DFT results

Task: estimate the HSE06 result for HfTi₂Zn (space group P4/mmm).
Answer: volume 17.8 Å3/atom

In the lab, BeSiN2 (Pna21) shows a volume of 8.36 Å³/atom (diffraction).
Q: What does r2SCANh give for chalcopyrite BeSiN₂ (space group I-42d)?
A: The volume is 8.3 Å3/atom.

Experiment gives unstrained LiH3O2 (C2/m) a volume of 7.59 Å³/atom (diffraction).
Task: estimate the r2SCAN+D3(BJ) result for LiH₃O₂ (space group C2/m) (-0.75% (001) biaxial strain).
Answer: volume 7.1 Å3/atom

Q: What does r2SCAN give for YRh₃O₆ (space group P2₁2₁2₁)?
A: The volume is 11.2 Å3/atom.

Q: What does HSE06 give for Ba₂Te₇O₁₆ (space group P1)?
A: The volume is 19.5 Å3/atom.

Task: estimate the r2SCAN result for La₂AcNi₆B₆C₃ (space group Fmmm).
Answer: volume 11.9 Å3/atom

Experimentally, Rb3ScCl6 (Fm-3m) has a volume of 30.52 Å³/atom (293 K, diffraction).
Q: What does HSE06 give for Rb₃ScCl₆ (space group R-3)?
A: The volume is 33.9 Å3/atom.

Task: estimate the r2SCAN+U result for CeBr₃ (space group P6₃/m).
Answer: volume 31.3 Å3/atom

Q: What does r2SCAN give for MnPd₄Al (space group C2/m)?
A: The volume is 14.6 Å3/atom.

Q: What does LDA give for NaBrF₂ (space group P6₃/mmc)?
A: The volume is 16.8 Å3/atom.

Q: What does r2SCAN give for WMoO6 (space group R3m) (+2% uniaxial strain along [0001])?
A: The volume is 14.2 Å3/atom.

Task: estimate the r2SCAN result for B2PAs (space group Cm).
Answer: volume 12.6 Å3/atom

Q: What does r2SCAN give for CsInMo₂O₈ (space group P-3m1) (uniaxial [11-20] strain of +2.4%)?
A: The volume is 20.4 Å3/atom.

Task: estimate the TM result for CaAu₂Ga₃ (space group P6/mmm).
Answer: volume 18.7 Å3/atom

Task: estimate the r2SCAN result for Sc₃Ru (space group Pnma).
Answer: volume 21.2 Å3/atom

Task: estimate the MACE-MPA-0 (machine-learned potential) result for NiPdB (space group P4/mbm) (1 + 1 superlattice).
Answer: volume 10.5 Å3/atom